r²SCAN with HSE06 band edges run on Cd3BeS4 (I-42m), Cd vacancy, site 2a at 0 0 0 finished: (-2/-1) double acceptor level above the valence band = 1.33 eV, (-2/-1) double acceptor level below the conduction band = 1.38 eV
HSE06 + spin-orbit coupling run on LaY2N3 (#12) finished: thermoelectric power of the undoped crystal along its lowest-resistivity direction at 600 K = -252 μV K⁻¹, thermoelectric power of the undoped crystal along its lowest-resistivity direction at 900 K = -191 μV K⁻¹, Seebeck coefficient S of the undoped material at 600 K along the axis of second-highest conductivity = -425 μV K⁻¹, Seebeck coefficient S of the undoped material at 900 K along the axis of second-highest conductivity = -291 μV K⁻¹, undoped Seebeck coefficient along the third-best conducting direction at 600 K = -433 μV K⁻¹, undoped Seebeck coefficient along the third-best conducting direction at 900 K = -310 μV K⁻¹
HSE06 run on Zn3Al2Te6 (#5) finished: calculated minimum direct band gap = 2.32 eV, calculated electronic band gap Eg with SOC included = 2.04 eV
r2SCAN run on HgP2 (Pna21), +1.5% uniaxial strain along [001] (remark: without LO-TO splitting) finished: highest Γ-point phonon frequency = 459 cm-1
r2SCAN run on CuInSeS (#24), 300 K finished: cubic-to-harmonic force ratio in percent at classical thermal displacements = 22, percentage contribution of four-phonon processes to the scattering of heat-carrying phonons = 17, percent of lattice heat conduction due to interband phonon tunneling = 2
r2SCAN run on rubidium difluoroiodate (#29) finished: root mean square displacement (RMSD) of O along the crystallographic a axis at 298 K = 0.185 angstrom, RMS atomic displacement (O, b axis, 298 K) = 0.203 angstrom, root mean square atomic displacement (O, ∥ c, 298 K) = 0.179 angstrom, root mean square displacement (RMSD) of F along the crystallographic a axis at 298 K = 0.203 angstrom, RMS atomic displacement (F, b axis, 298 K) = 0.168 angstrom, root mean square atomic displacement (F, ∥ c, 298 K) = 0.232 angstrom
PBEsol run on Ge4MgSSe4 (#160) finished: heat of formation = -0.4 eV per atom
r²SCAN+rVV10 with HSE06 band edges run on hexagonal Tc(10-10)/hexagonal BeO(10-10) Schottky contact (remark: this method failed a lab check: a barrier's change between two metals on one substrate) finished: electron Schottky barrier = 4.90 eV, hole Schottky barrier = 4.69 eV
r2SCAN run on CsBiNb2O7 (#26) (remark: signs depend on the cell's orientation) finished: Pockels tensor component r33 (electronic part) = 1.58 pm/V, Pockels tensor component r42 (electronic part) = 0.29 pm/V, Pockels tensor component r23 (electronic part) = 0.28 pm/V, Pockels tensor component r51 (electronic part) = -0.02 pm/V, Pockels tensor component r13 (electronic part) = -0.02 pm/V
r²SCAN with HSE06 band edges run on cristobalite-type BAsO4 (I-4), N on O's site (remark: further charges may be stable) finished: number of singly occupied orbitals in the +3 charge state = 0.00, number of singly occupied orbitals in the +1 charge state = 0.00, number of singly occupied orbitals in the 0 charge state = 1, number of singly occupied orbitals in the -1 charge state = 0.00
r2SCAN run on BaLa2ZnS5(112) (#140), outermost layer a half-occupied layer of Zn2S2, subsurface S finished: average surface stress (fxx + fyy)/2 (positive in tension) = 0.5 N/m
r2SCAN run on Sc2CoZn (#123) finished: resistivity–mean free path product along the worst axis = 27.7 ×10⁻¹⁶ Ω m²
BLYP run on B2 NiGa (Pm-3m) finished: heat of formation = -0.2 eV per atom; vs expt.: formation enthalpy -89.7 kJ/mol, or -0.465 eV per atom (by high-temperature direct synthesis calorimetry)
r²SCAN and HSE06 run on Sr3CaCu2O6 (Cm) finished: maximum longitudinal piezoelectric coefficient e33* = 0.20 C m⁻², piezoelectric coefficient d33 maximized over crystal orientation = 0.9 pC/N, maximum shear piezoelectric charge constant = 1.9 pC/N, magnitude of the hydrostatic piezoelectric coefficient dh = 0.5 pC/N, maximum longitudinal piezoelectric voltage coefficient g33* = 9.9 mV m/N, (k_t²)_max = 0.2 %
r2SCAN run on Y6CuAl2 (#136) finished: real part of the dielectric function at 633 nm = -2.2, ε2 at 633 nm = 17
r2SCAN run on Rb3CdNp2O9 (#164) finished: magnetization M = 0.0 μ_B/atom